Computed values

## NaCuScCl5 (No. 15)
DFT-r2SCAN results
cell volume per atom: 24.1 Å³/atom

## KPb4S5 (No. 12)
r2SCAN+rVV10 results
cell volume per atom: 26.1 Å³/atom

## SrPdPtGe2 (No. 119)
DFT-r2SCAN results
EFG Vzz (Sr): -2.62 ×10²¹ V/m²
EFG asymmetry parameter η at the Sr site: 0.00
absolute value of the nuclear quadrupole coupling constant of strontium: 19.3 MHz
highest zero-field quadrupole resonance frequency of the Sr nuclei: 3.21 MHz
EFG Vzz (Pd): 3.26 ×10²¹ V/m²
EFG asymmetry parameter η at the Pd site: 0.00

## β-TaNO, -2% biaxial strain parallel to (001)
DFT-r2SCAN results
cell volume per atom: 10.4 Å³/atom
expt.: unstrained TaNO (P21/c): volume 10.66 Å³/atom (diffraction)

## PdAu3Al (C2/m)
DFT-r2SCAN results
EFG Vzz (Pd): 4.94 ×10²¹ V/m²
EFG asymmetry parameter η at the Pd site: 0.06
absolute value of the nuclear quadrupole coupling constant of palladium: 78.8 MHz
highest zero-field quadrupole resonance frequency of the Pd nuclei: 23.6 MHz
EFG Vzz (Al): -1.77 ×10²¹ V/m²
EFG asymmetry parameter η at the Al site: 0.69

## CuGaS1.792Se0.208 (No. 122), substitutionally disordered alloy
DFT-HSE06 results
theoretical E_gap with SO coupling: 2.04 eV
theoretical band-gap bowing: 0.15 eV

## alpha-Na2UO4, at a temperature of 300 K
DFT-r2SCAN results
cubic anharmonicity of the forces at classical thermal amplitudes as a percentage of the harmonic term: 16
4ph percentage of the scattering rate of heat-carrying modes: 16
percentage of lattice thermal conductivity from wave-like tunnelling: 8

## Ca2Au3In4 (No. 62)
DFT-r2SCAN results
Ca 3d projected DOS at the Fermi level (states/eV per Ca atom): 0.35
Au 5d projected DOS at the Fermi level (states/eV per Au atom): 0.078
In 5s projected DOS at the Fermi level (states/eV per In atom): 0.068
In 5p projected DOS at the Fermi level (states/eV per In atom): 0.47

## Sc3GaO (No. 194), (10-10) face, 5.3 Å slab
r2SCAN+rVV10 results
remark: doubtful
N(E) within ~0.2 eV of EF: 0.637 states/eV per atom

## PtGaS (No. 4)
DFT-r2SCAN results
DOS effective mass md* of the conduction band: 1.5 m₀
Nc at 300 K: 4.8e+19 per cm³
energy difference between the first and second conduction bands: 0.34 eV
hole mass: 0.34 m₀
valence band DOS mass: 0.70 m₀
valence-band effective DOS at 300 K: 1.5e+19 per cm³

## Sr2HfSe4 (No. 55)
DFT-HSE06 results
theoretical band gap Eg: 1.82 eV

## Zr2Zn2In (No. 127), (001) face
DFT-r2SCAN results
specific surface energy: 1.62 J/m²

## LaYO2Se (P21/m), holes
HSE06+SOC results
thermopower S with 1e+18 carriers/cm³ at 600 K: 627 μV/K
thermopower S with 1e+19 carriers/cm³ at 600 K: 429 μV/K
thermopower S with 1e+20 carriers/cm³ at 600 K: 237 μV/K
thermopower S with 1e+21 carriers/cm³ at 600 K: 78 μV/K

## Ti2AgPdGa2 (No. 187), external pressure of 12 GPa
HSEsol results
lowest Γ-point phonon frequency excluding acoustic modes (imaginary reported as negative): 84.45 cm⁻¹

## LiMgInO3 (No. 44)
DFT-HSE06 results
theoretical band gap Eg: 4.27 eV

## tetragonal PdS, substitutional Cl on the S site
DD-RSH-CAM results
remark: further charges may be stable
(+1/0) charge transition level above the VBM: 0.75 eV
(+1/0) charge transition level below the CBM: 0.02 eV

## K2MoBr4F2 (No. 69)
DFT-HSE06 results
magnitude of the largest Mo magnetic moment within atomic spheres: 1.01 Bohr magnetons

## Ni2PdB (No. 63)
DFT-r2SCAN results
maximum ρλ over the transport axes: 10.2 ×10⁻¹⁶ Ω m²

## Sc5Mn (No. 12)
DFT-r2SCAN results
net magnetic moment μ: 0.00 μ_B/atom

## cubic ZrN(100) on top of cubic CaO(100), fit 2
r2SCAN+rVV10 results
remark: this method failed a lab check: work of separation
ideal work of separation (W_sep): 0.671 J/m²

## Sr3GeSe4 (No. 31)
DFT-HSE06 results
theoretical band gap Eg: 2.51 eV

## AlB2-type TiB2 (P6/mmm)
PBEsol, at 300 K with vibrations, on the crystal relaxed again in that results
cell volume per atom: 8.5 Å³/atom
expt.: volume 8.55 Å³/atom (diffraction)

## NiAu4Zn5 (No. 123)
DFT-r2SCAN results
optical dielectric constant (real part, 633 nm): -11
imaginary part of the dielectric constant at a wavelength of 633 nm: 11

## Cd3PI2Br (No. 6)
r2SCAN+rVV10 shifted to the HSE06 gap results
theoretical excess of the optical onset over the energy gap: 0.11 eV
threshold energy for direct absorption of 10 per micrometer: 3.28 eV
optical absorption coefficient for vertical transitions at a wavelength of 589 nm: 0.00 per μm
η_max of an ideal 0.5 μm thick solar cell (direct transitions only): 15.7 %

## Ba3As2P (No. 189)
HSE06+SOC results
600 K conductivity-to-relaxation-time ratio (undoped): 0.00082 ×10¹⁸ per Ω m s
900 K conductivity-to-relaxation-time ratio (undoped): 0.035 ×10¹⁸ per Ω m s

## RhGeS (No. 4)
DFT-r2SCAN results
remark: signs depend on the cell's orientation
piezoelectric stress constant (e34): -0.08 C/m²
piezoelectric stress constant (e36): 0.04 C/m²

## Mo2Rh9Zn (No. 123)
DFT-r2SCAN results
elastic tensor component C11: 413 GPa
elastic tensor component C12: 189 GPa
elastic tensor component C13: 198 GPa
elastic tensor component C33: 382 GPa
elastic tensor component C44: 163 GPa
elastic tensor component C66: 182 GPa

## cubic CdS(110)/cubic ZnAl2O4(110) heterointerface
r2SCAN+rVV10 with HSE06 band edges results
valence-band offset (CdS minus ZnAl2O4): 1.54 eV
conduction-band offset (CdS minus ZnAl2O4): -2.39 eV

## Al2IrO5 (P-3m1)
DFT-r2SCAN results
ΔHf: -2.10 eV per atom

## D03 Cu3Sn, external pressure of 8 GPa
DFT-r2SCAN results
unit-cell parameter a: 5.976 Å
crystal density: 9.628 g/cc
average distance from each atom to its closest neighbor: 2.588 Å
minimum distance from Sn to its nearest neighbors: 2.588 Å
distance from tin to the furthest atom in its first coordination sphere: 2.588 Å
relative volume variation: -5.375 %
expt.: Cu3Sn (phase not stated) at ambient pressure: density 8.9 g/cm³ (298 K); Cu3Sn (γ, cF16, Fm-3m) at ambient pressure: a = 6.11 Å

## CsCl-type CsBr
PBE+D3 results
cell volume per atom: 39.9 Å³/atom

## Ca3BBiO3 (No. 194)
DFT-r2SCAN results
electron effective mass: 0.69 m₀